HSE run on γ-Co₂SiO₄ (remark: the magnetic order is undecided) finished: largest site-resolved magnetic moment = 2.63 μ_B, saturation magnetic polarisation J_s = 1.04 T, ferromagnetic stabilization energy relative to the lowest competing magnetic order = 25 meV per magnetic atom [measured: Co2SiO4 (Pnma): ordered moment 3.87 μB (single crystal, for Co, Co1 site (4a), neutron diffraction)]
r2SCAN+rVV10 run on NaTlHgCl₄ (P2₁/m, #11) finished: ΔE_hull = 80 meV atom⁻¹, cohesion energy = 2.62 eV/atom, ρ = 4.88 g/cm3, spin-orbit-corrected formation energy per atom = -1.236 eV/atom
r²SCAN run on Be₂SnSiP₄ (I4̄, #82) finished: valence-band separation E_v1 − E_v2 = 0.00 eV
r²SCAN run on wurtzstannite Cu₂ZnGeS₄ finished: highest longitudinal piezoelectric constant e = 0.15 C/m2, piezoelectric coefficient d_33 maximized over crystal orientation = 1.4 pC/N, largest shear piezoelectric strain coefficient = 2.2 pC/N, hydrostatic charge coefficient d_h (absolute value) = 0.3 pC/N, maximum g_33 over all directions = 15.2 mV m/N, square of the maximum thickness-mode electromechanical coupling factor = 0.2 %
r²SCAN run on Co₂NiRh (Pmma, #51) finished: average interband ε₂ between 800 and 2500 nm = 49
r²SCAN run on Ti₂Nb₃Mo₂ (C2/m, #12) finished: rigidity modulus = 38.6 GPa, E-modulus = 108 GPa, ν = 0.40, ρ = 7.97 g/cm3, bulk modulus under hydrostatic loading = 172 GPa, Ranganathan–Ostoja-Starzewski anisotropy index = 0.82
r2SCAN+U run on CeNiUO₆ (P3̄1c, #163) finished: ΔE_hull = 66 meV atom⁻¹, ρ = 7.26 g/cm3
r²SCAN run on KCuHfSe2S (Cmcm) finished: theoretical spin-orbit-corrected direct band-gap energy = 0.77 eV
r2SCAN+rVV10 with HSE06 band edges run on Rb₂Se(111)/CaF₂(111) heterostructure finished: valence-band offset (Rb₂Se minus CaF₂) = 5.55 eV, conduction-band offset (Rb₂Se minus CaF₂) = -1.31 eV
r²SCAN run on Co₂RhPd₂ (I4/mmm, #139) finished: bulk elastic modulus = 198 GPa
optB86b-vdW run on CSe₂ (P4₂/mnm, #136) finished: volume per atom = 29.7 A^3/atom
r²SCAN run on Hf₃V₂Ga₃ (P6₃/mcm, #193) finished: size of the V NMR quadrupolar coupling C_Q = 4.46 MHz, highest-frequency V NQR line = 0.956 MHz, V_zz at the Ga nucleus = 6.00 ×10²¹ V/m², EFG asymmetry parameter η at the Ga site = 0.17, size of the Ga NMR quadrupolar coupling C_Q = 24.8 MHz, highest-frequency Ga NQR line = 12.5 MHz
r²SCAN run on CsAuSe (Cmcm) finished: theoretical E_gap = 2.07 eV
r²SCAN run on BaOs(PO4)2 (C2/m) finished: ΔE_hull = 4 meV atom⁻¹, cohesion energy = 5.62 eV/atom, ρ = 5.19 g/cm3, spin-orbit-corrected formation energy per atom = -2.315 eV/atom
r2SCAN+rVV10 run on Ca₅Al₂Sb₆ (Pbam, #55) finished: bulk elastic modulus = 45 GPa [measured: bulk modulus 39.4 GPa (speed of sound)]
r²SCAN run on BaMg4Sn8 (I4/mmm) finished: ε″ (interband, 0.5 eV) = 152, ε″ (interband, 0.75 eV) = 79, ε″ (interband, 1 eV) = 56, ε″ (interband, 1.25 eV) = 49, ε″ (interband, 1.5 eV) = 37, ε″ (interband, 2 eV) = 25
HSE run on YAl₃C₃ (P6₃/mmc, #194) finished: theoretical E_g (direct) = 1.725 eV
PET-OMAD-S (machine-learned potential) run on Ca4In4AsP3 (Pm) finished: lowest q = 0 optical phonon frequency ν_opt (minus sign if imaginary) = 38.35 1/cm
BEEF-vdW, with its ensemble's spread run on C15 YIr₂ finished: formation energy per atom = -0.81 eV/atom [measured: formation enthalpy -178.2 kJ/mol (powder, direct synthesis calorimetry at 1473 K)]
HSE run on AgCu₂PSe₄ (I4̄2m, #121), Mg substituting for Cu (Mg_Cu) (remark: further charges may be stable) finished: (1+/0) thermodynamic transition level above the valence band edge = 1.24 eV, (1+/0) thermodynamic transition level below the conduction band edge = 0.01 eV
r²SCAN run on Na₅SrTaP₄ (Cc, #9) finished: size of the Ta NMR quadrupolar coupling C_Q = 379 MHz, highest-frequency Ta NQR line = 80.2 MHz
MACE-MPA-0 (machine-learned potential) run on Co₂Cu₅Ni (P2/m, #10) finished: volume per atom = 11.5 A^3/atom
r2SCAN with HSE06 band edges run on CaGe₂O₅ (P1̄, #2), Cl substituting for O (Cl_O), site 2i at 0.38 0.23 0.07, in the growth that favours it most finished: defect formation energy of the -1 charge state for E_F at the valence band edge = 6.92 eV
r²SCAN run on Ta₆PtSn (Pm3̄, #200) finished: reflectivity at 450 nm = 54 %, reflectivity at 550 nm = 63 %, reflectivity at 633 nm = 65 %, reflectivity at 650 nm = 64 %